## B3 zinc(II) oxide, under biaxial strain of +1.5% in the (001) plane
SCAN results
volume per atom: 11.9 Å^3/atom
measured: unstrained ZnO (P63mc): volume 11.90 Å³/atom (298 K, diffraction)

## CrVI4 (Imma)
r²SCAN+rVV10 results
volume per atom: 32.4 Å^3/atom